Sr3Zr2O5S2 (Cmc21), (100) surface / DFT (r2SCAN) / E_vac − E_VBM 6.04 eV
Sr6YSc(BO3)6 (No. 148), (10-11) surface, a half layer of ScO2 termination above O, from the bulk band edges / DFT (r2SCAN) / E_vac − E_VBM 6.90 eV
Ge2Sb2Se5 (No. 164), (0001) surface / r²SCAN+rVV10 / E_vac − E_VBM 5.29 eV
Zn3Mn3O8 (zinc manganese oxide) (No. 12), (20-1) surface, a half layer of Zn termination above Zn and O, from the bulk band edges / hybrid DFT (HSE06) / E_vac − E_VBM 4.54 eV
CdIn2As2Te (No. 156), (11-20) surface / r²SCAN+rVV10 / E_vac − E_VBM 5.25 eV
V2Mo2O11 (Pmmn), (001) surface / DFT (r2SCAN) / E_vac − E_VBM 8.12 eV
Sr-Ca-Au-Bi compound SrCaAuBi (No. 216), (331) surface, a half layer of Au termination above Sr, from the bulk band edges / r²SCAN+rVV10 / E_vac − E_VBM 3.10 eV
InAl3N4 (indium aluminum nitride) (No. 8), (10-1) surface, InAlN2 termination above N, from the bulk band edges / hybrid DFT (HSE06) / E_vac − E_VBM 5.41 eV
Ba2Y3Si2O8F5 (No. 32), (100) surface, F termination above O, from the bulk band edges / DFT (r2SCAN) / E_vac − E_VBM 6.74 eV
gallium monoxide (No. 92), (110) surface, O termination above GaO, from the bulk band edges / DFT (r2SCAN) / E_vac − E_VBM 6.11 eV
Ca3PI3 (No. 214), (110) surface, a half layer of Ca2I4 termination above PI3, from the bulk band edges / r²SCAN+rVV10 / E_vac − E_VBM 5.33 eV
SrTiO3 (R-3), (11-20) surface, 5.4 Å film / rev-vdW-DF2 / E_vac − E_VBM 5.85 eV; vs experiment: SrTiO3 (cubic perovskite, Pm-3m): surface ionisation energy 7.5 eV ((001) face, photoelectron spectroscopy)